In experiments on C (diamond, Fd-3m) at ambient pressure, the smallest direct gap is 7.3 eV (Γ25'v to Γ15c). HSE06@PBE predicts that C (Fd-3m) (at 4 GPa) has a computed minimum vertical band gap of 6.981 eV.
Measurements on ZnF2 (P42/mnm) find a bulk modulus of 105.2 GPa (adiabatic). PBEsol gives rutile ZnF2 (P42/mnm) a bulk modulus B of 112 GPa.
revTPSS predicts that a free-standing 2D crystal of ordered Mg0.75Cd0.25I2 has a computed VBM–CBM gap of 2.66 eV.
r2SCAN+rVV10 predicts that trigonal Hg6I5Cl (P3m1) has a ρ of 7.32 g/cm³, an energy relative to the most stable decomposition products of 61 meV atom⁻¹ and an E_coh of 1.39 eV/atom.
r2SCAN+rVV10 predicts that trigonal ScCuP2Se6 (P-31c) has a ρ of 4.61 g/cm³, an energy relative to the most stable decomposition products of 7 meV atom⁻¹ and an E_coh of 3.76 eV/atom.
r2SCAN gives rhombohedral AgRbCs3I3 (R-3m) an ion-clamped dielectric constant of 3.85.
As measured, BaF2 (Fm-3m) at ambient pressure has a = 6.2 Å and a density of 4.89 g/cm³ (printed as specific gravity). PBEsol predicts that frankdicksonite (BaF2) (at 10 GPa) has an a of 5.919 Å, a ρ of 5.616 g/cm³, an average nearest-neighbor distance of 2.563 Å, a shortest bond length from Ba to its first coordination sphere of 2.563 Å, a distance from Ba to its farthest first-shell neighbor of 2.563 Å and a ΔV/V_0 of -11.44 %.
r2SCANh predicts that tetragonal WBaO4 has a computed VBM–CBM gap of 6.17 eV.
PET-OMAD-S (machine-learned potential) predicts that cubic GaAu2Hf (Fm-3m) has a lowest ω_opt(Γ) (< 0 if imaginary) of 85.99 1/cm.
r2SCAN predicts that rhombohedral Sn3BaI8 (R-3m) has an ion-clamped dielectric constant of 5.52.
EAM (force field) gives orthorhombic Cu3Al (Pmmm) (remark: doubtful: it relaxed to a cell whose proportions differ from the given one's by over 8%) a volume of 13.2 Å³ per atom.
PBE predicts that cubic Ir7Gd4Si6 (Im-3m) has a maximum local magnetic moment of 6.92 μ_B, a spontaneous magnetization of 0.00 T, an absolute value of the spin polarization at E_F of 0.0 % and an energy by which FM order is favored over the best competing order of -1 meV per magnetic atom.
r2SCAN gives trigonal PtSnVSe6 (P3m1) a DOS near E_F (about ±0.2 eV) of 0.337 states/eV per atom, a spin polarization around the Fermi energy of 73.75 % and a maximum local spin moment of 1.605 μ_B.
r2SCAN+rVV10 gives Rb2CuAuCl6 (I4/mmm) a volume of 25.6 Å³ per atom.
r2SCAN gives rhombohedral Lu2NBr2 (R-3m) a root-mean-square Fermi speed ⟨v_F²⟩^(1/2) of 5.90 10⁵ m/s and a r2SCAN mean in-plane plasma frequency ω_p,∥ of 4.09 eV.
PBE gives the (311) surface of cubic Ir2Ac (Fd-3m) a specific surface energy of 1.45 J/m2.
r2SCAN+rVV10 predicts that hexagonal GaBa3Li5 (P-62m) has a ρ of 2.77 g/cm³, an E_coh of 2.00 eV/atom and a N(E_F) of 0.82 per eV per atom.
r2SCAN+rVV10 gives rhombohedral Bi2Ag3RbCs2 (R-3m) a magnetic moment of 0.00 Bohr magnetons per atom.
isotropic Eliashberg theory in r2SCAN gives orthorhombic CuPt2B (Cmcm) an isotropic Eliashberg T_c of 0.0 K.
PBEsol+DMFT at 600 K with a fixed double counting, paramagnetic gives tetragonal Cu2MnP2 (P-4m2) (double counting: fixed, kelvin: 600) a paramagnetic DMFT band gap of 0.0 eV, a largest PM-state long-lived site magnetic moment along one axis calculated with DMFT of 3.4 μ_B and a largest single-axis instantaneous local moment from dynamical mean-field theory of 3.59 μ_B.
AMSET in r2SCAN predicts that Mg6SbPN2 (P4/mmm) (temperature: 300, carriers: holes, doping: 19) has an AMSET-calculated hole mobility μ_h at room temperature of 106 cm²/Vs, a p-type Seebeck coefficient S (10¹⁹ cm⁻³, 300 K, AMSET) of 167 uV/K and a (S²σ)_max for hole doping (AMSET, T = 300 K) of 7.3 μW/(cm K²).
PBEsol ΔSCF, scaled to measurement gives LaLuO3 (R3c) an estimated energy of the first Ce³⁺ 4f–5d absorption band of 3.72 eV.
r2SCAN+rVV10 gives trigonal NiCs2H6 (P-3m1) a volume of 16.3 Å³ per atom.
r2SCAN gives monoclinic TiPN3 (Cc) a max. k_t² of 2.0 %, a maximum longitudinal piezoelectric coefficient d_33 of 5.9 pC/N, a largest e_33 over all crystal orientations of 0.53 C m⁻², a highest e31,f of a substrate-clamped film of 0.86 C m⁻², a highest longitudinal piezoelectric g constant of 64.2 mV m/N and a max. harvester FoM e31,f²/ε of 6.5 GPa.